Within r2SCAN+U, TmVO₃ (Pnma, orthorhombic) (remark: 4f moments left out) is found to have a magnetization M of 0.00 μB/atom.

Measurements on unstrained ScVO4 (I41/amd) find a volume of 11.79 Å³/atom (296 K, diffraction). zircon-type scandium vanadate (I4₁/amd, tetragonal) (+1.5% biaxial strain in the (110) plane) was studied in r²SCAN, where its mean atomic volume equals 11.9 A^3/atom.

The point defect V_N in Zn₂GeSiN₄ (I4̄, tetragonal) was studied in r2SCAN with HSE06 band edges, where its spectral width of the emission at T = 300 K (h⁺ capture, initial q = 0) equals 0.52 eV.

Within r2SCAN+rVV10, YAlC (Cmcm, orthorhombic) is found to have an average vibrational frequency of the yttrium atoms of 176 cm^-1, an average vibrational frequency of the aluminum atoms of 293 cm^-1 and an average vibrational frequency of the carbon atoms of 499 cm^-1.

As measured, KH (Fm-3m) has a formation enthalpy of -57.8 kJ/mol (298 K, standard heat of formation). Within LDA, B1 potassium hydride is found to have a ΔHf of -0.32 eV atom⁻¹.

Within r2SCAN+rVV10, CdZn₃Se₄ (I4̄2m, tetragonal) is found to have a ΔHf of -0.79 eV atom⁻¹.

MgAg₃Zn (C2/c, monoclinic) was studied in r²SCAN, where its resistivity–mean free path product along the worst axis equals 13.1 ×10⁻¹⁶ Ω m².

Holes in the valence band of Ba₂HfZrS₆ (Fm3̄m, cubic) was studied in r2SCAN + spin-orbit coupling (remark: The undoped crystal's own electrons and holes change the coefficient by 10 μV/K or more up to 10¹⁹ per cm³ at 900 K, and the second set's often at heavier doping and lower temperature too. Those values, of which some even have their sign reversed, hang on the gap, and on giving electrons and holes the same relaxation time. r2SCAN usually makes a gap too narrow. HSE06 gives these bands a gap of 1.25 eV), where its Seebeck coefficient (1e+18 cm⁻³ doping, 600 K) equals 710 μV/K, its Seebeck coefficient (1e+19 cm⁻³ doping, 600 K) equals 521 μV/K, its Seebeck coefficient (1e+20 cm⁻³ doping, 600 K) equals 325 μV/K and its Seebeck coefficient (1e+21 cm⁻³ doping, 600 K) equals 140 μV/K.

a film of 1T-PtTe₂ (0001) on rhombohedral MoS₂ (0001) was studied in r2SCAN+rVV10 (remark: this method failed a lab check: work of separation), where its work of separation (WoS) equals 0.30 J/m2.

In experiments on CuCrO2 (R-3m), the formation enthalpy is -670.8 kJ/mol (delafossite 3R, powder, 298 K, third-law analysis of literature emf data with measured heat capacity). Within PBE+D3, cuprous chromite (CuCrO₂) (R3̄m, rhombohedral) is found to have a ΔHf of -1.40 eV atom⁻¹.

Y₂IrPd (Fm3̄m, cubic) was studied in r²SCAN, where its minimum Y–Ir interatomic distance equals 2.99 Å and its minimum Y–Pd interatomic distance equals 2.99 Å.

Within r²SCAN, BaCaSn (Pnma, orthorhombic) is found to have a G-modulus of 20 GPa and a Young's modulus of elasticity of 48 GPa.

When BaAl(BO3)F2 (P-62c) is measured, the optical gap is 7.52 eV (UV absorption edge). Within HSE, BABF (BaAl(BO₃)F₂) (P6₃/m, hexagonal) is found to have a computed smallest valence-to-conduction band separation at the same k-point of 8.52 eV and a computed band gap with SOC of 8.29 eV.

Within r²SCAN, Gd2OS2 (P21/c) (at 300 K) is found to have an a-axis lattice thermal conductivity of 3.2 W m⁻¹ K⁻¹, a b-direction phonon thermal conductivity kph of 4.1 W m⁻¹ K⁻¹ and a c-axis phonon thermal conductivity kph of 3.5 W m⁻¹ K⁻¹.

silicon (Si) (C2/m, monoclinic) was studied in r2SCAN + spin-orbit coupling, where its spin-orbit-induced spin splitting in the valence band equals 0.00 meV, its k-linear spin-splitting coefficient of the valence band equals 0.00 eV Å, its conduction-band spin splitting Δc equals 0.00 meV and its k-linear conduction-band spin-splitting coefficient equals 0.00 eV Å.

Tl2PdSe2 (Immm) was studied in GGA-PBEsol, where its electronic DOS in a window of about ±0.2 eV centered on the Fermi energy equals 0.180 states/eV per atom.